Computed values

Within r2SCAN, a (0001)-oriented hexagonal Ti$_6$Sn$_3$C$_4$ surface (space group P$\bar{6}$m2, No. 187) is found to have a work function Φ of 4.99 eV.
a (100)-oriented cubic Cr$_3$Co$_2$SiC surface (space group Fd$\bar{3}$m, No. 227) was studied in r2SCAN, where its work function Φ equals 3.75 eV.
a (001)-oriented orthorhombic Sr$_3$AgIn surface (space group Cmcm, No. 63) (5.6 Å thin film) was studied in HSE06, where its work function Φ equals 2.69 eV.
a (010)-oriented 3C-SrIrO$_3$ surface (SrO-terminated, with O beneath) was studied in r2SCAN, where its work function Φ equals 2.24 eV. As measured, SrIrO3 (orthorhombic perovskite, Pnma) has a work function of 5.3 eV (film, XPS secondary electron cut-off).
a (001)-oriented TiAl3-type Pd$_3$In surface (space group I4/mmm, No. 139) (PdIn-terminated, with 2 Pd beneath) was studied in r2SCAN, where its work function Φ equals 4.42 eV.
Within r2SCAN, a (0001)-oriented rhombohedral PtGaO$_2$ surface (space group R$\bar{3}$m, No. 166) (Pt-terminated, with O beneath) is found to have a work function Φ of 5.24 eV.
Within r2SCAN+rVV10, a (110)-oriented cubic MgYScAl surface (space group F$\bar{4}$3m, No. 216) (10.0 Å thin film) is found to have a work function Φ of 3.97 eV.
Within revTPSS, the (110) surface of ZrRuIrAl (space group F-43m) (6.6 Å film) is found to have a work function Φ of 4.32 eV.
a (100)-oriented tetragonal ScRhAu$_2$ surface (space group I$\bar{4}$m2, No. 119) (6.1 Å thin film) was studied in HSE06, where its work function Φ equals 4.14 eV.
Within r2SCAN, a (10$\bar{1}$4)-oriented O3-type NaTiS$_2$ surface (S-terminated, with NaTi beneath) is found to have a work function Φ of 3.79 eV.
Within r2SCAN, a (20$\bar{2}$1)-oriented kagome FeSn surface is found to have a work function Φ of 4.24 eV. In experiments on FeSn (hexagonal kagome (alternating Fe3Sn and Sn2 layers), P6/mmm), the work function is 4.1 eV (film, (0001) face, secondary electron cut-off photoemission).
Within r2SCAN, the (010) surface of Ti5Te (space group Cmmm) (ending in 2 Ti over 2 Ti) is found to have a work function Φ of 4.01 eV.
Within r2SCAN, a (100)-oriented cubic Laves phase YPt$_2$ surface (terminated by a half layer of Y, with 2 Pt beneath) is found to have a work function Φ of 3.48 eV.
a (0001)-oriented trigonal Sc$_6$O surface (space group P$\bar{3}$1m, No. 162) (terminated by a half layer of O, with 3 Sc beneath) was studied in r2SCAN, where its work function Φ equals 3.70 eV.
Within rev-vdW-DF2, a (101) surface slab of TaCu$_5$ (thickness ≈ 10 Å, indexed as {301} in the underlying tetragonal cell, Pt substituted for the outermost Cu) is found to have a work function Φ of 5.36 eV.
a (11$\bar{2}$0)-oriented hexagonal NaLi$_2$Ru$_6$O$_{12}$ surface (space group P$\bar{6}$, No. 174) (terminated by NaLi (out of NaLi$_2$), with O beneath) was studied in r2SCAN, where its work function Φ equals 3.84 eV.